{"formula": "AgCuZnSnSe4", "sg": "I-4", "xc": "HSE06+D3", "ΔEf [eV atom⁻¹]": -0.44}
{"formula": "YNiGe3", "sg": "Cmmm", "xc": "B3LYP", "cell parameter a [angstrom]": 4.125, "unit-cell parameter b [angstrom]": 21.723, "c-axis lattice parameter [angstrom]": 4.155, "observed": "a = 4.054, b = 21.52, c = 4.062 Å (orthorhombic SmNiGe3-type, 300 K, Cmmm setting, powder x-ray diffraction with Si reference, on the paper's own axes)"}
{"formula": "CuInTeS", "sg": "Cc", "case": "light: 638, lifetime: 1, gap: HSE06, bands: semilocal", "xc": "a photovoltaic cell's simulation (drift-diffusion, with HSE06's gap and AMSET on r2SCAN's bands)", "PCE under a 638 nm laser [%]": 27.6, "Voc under 638 nm laser irradiation [V]": 0.72, "zero-bias spectral responsivity (SR) at a laser wavelength of 638 nm [mA/W]": 487, "fill factor under 638 nm laser illumination [%]": 79}
{"formula": "La2Rh2Sn", "sg": "Immm", "xc": "DFT-r2SCAN", "La 5d electron count per atom (filled states)": 2.1, "mean energy of the filled lanthanum 5d states measured from the Fermi level [eV]": -2.25, "La 4f electron count per atom (filled states)": 0.2, "mean energy of the filled lanthanum 4f states measured from the Fermi level [eV]": -1.63, "Rh 4d electron count per atom (filled states)": 8.4, "mean energy of the filled rhodium 4d states measured from the Fermi level [eV]": -2.18}
{"formula": "Al2TeSe4", "sg": "I4/m", "xc": "r2SCAN+rVV10", "bulk modulus divided by modulus of rigidity": 1.10, "longitudinal wave velocity [km s⁻¹]": 3.62, "vt [km s⁻¹]": 2.32, "mean sound speed [km s⁻¹]": 2.55, "characteristic Debye temperature Θ [K]": 256, "minimum lattice thermal conductivity [W/(m·K)]": 0.53}
{"formula": "Sr2Ir3ZnGe4", "sg": "P-4m2", "xc": "DFT-r2SCAN", "energy width ΔE of the hyperbolic window [eV]": 0.00, "average interband ε₂ between 800 and 2500 nm": 44}
{"formula": "Ba2SiSe2S2", "sg": "P21/m", "xc": "vdW-DF-cx", "remark": "doubtful", "direction-averaged hole mass mh (harmonic mean) [m_e]": 0.519}
{"formula": "SnTe3O8", "sg": "Ia-3", "xc": "DFT-r2SCAN", "energy above the ground-state hull [meV atom⁻¹]": 0.0, "cohesive energy per atom [eV atom⁻¹]": 4.01, "mass density [g cm⁻³]": 5.86, "formation enthalpy with spin-orbit coupling [eV atom⁻¹]": -1.260, "observed": "density = 6.02 g/cm³ (cubic, experimental density), formation enthalpy = -1613.7 kJ/mol (cubic, 296 K, Knudsen effusion mass spectrometry)"}
{"formula": "Sn(SeO3)2", "sg": "P2_1/c", "case": "n-type carriers", "xc": "HSE06 with spin–orbit coupling", "Seebeck coefficient at 900 K and a carrier concentration of 1e+18 cm⁻³ [uV/K]": -693, "Seebeck coefficient at 900 K and a carrier concentration of 1e+19 cm⁻³ [uV/K]": -495, "Seebeck coefficient at 900 K and a carrier concentration of 1e+20 cm⁻³ [uV/K]": -298, "Seebeck coefficient at 900 K and a carrier concentration of 1e+21 cm⁻³ [uV/K]": -114}
{"formula": "Bi5SbSe2Te7", "sg": "P1", "case": "neutral V_Bi center (site 2 of 5), 30-atom cell, from the pure elements", "xc": "rVV10", "energy of formation [eV]": 2.17}
{"formula": "Ba7Tl3O2", "sg": "Cmmm", "xc": "DFT-r2SCAN", "average Bader charge of Ba [e]": 1.13, "average Bader charge of Tl [e]": -1.64, "average Bader charge of O [e]": -1.49}
{"formula": "La6AuSn2", "sg": "P-62m", "xc": "DFT-r2SCAN", "principal component of the electric field gradient at the tin site [×10²¹ V/m²]": 3.91, "Sn quadrupolar asymmetry parameter ηQ": 0.00}
{"formula": "MgAs2O4", "sg": "P4_2/mbc", "case": "at 300 K", "xc": "DFT-r2SCAN", "κL ∥ a (within one 100 nm grain) [W/(m·K)]": 3.2, "lattice thermal conductivity κL of an individual 100 nm crystallite along the b axis [W/(m·K)]": 3.2, "grain-interior phonon thermal conductivity parallel to c at 100 nm grain size [W/(m·K)]": 7.1}
{"formula": "Ag3Sn2Ge3P6", "sg": "I-43m", "case": "V_Sn center, in the growth that favours it most", "xc": "r2SCAN with HSE06 band edges", "remark": "further charges may be stable", "defect formation energy ΔHD,q (q = 0, EF = EV) [eV]": 1.18, "defect formation energy ΔHD,q (q = -1, EF = EV) [eV]": 1.21, "defect formation energy ΔHD,q (q = -2, EF = EV) [eV]": 1.30}
{"formula": "RhCo4Ga5", "sg": "P4/mmm", "xc": "PBEsol+DMFT", "largest screened d-shell local moment in the paramagnetic phase [Bohr magnetons]": 0.231, "largest equal-time local magnetic moment of any d shell [Bohr magnetons]": 1.381, "quasiparticle mass enhancement": 1.513}
{"formula": "zincblende AlAs", "sg": "F-43m", "case": "ruthenium diffusing interstitially, neutral charge state, unpaired electrons: 2", "xc": "DFT-r2SCAN", "three-dimensional migration energy [eV]": 1.48}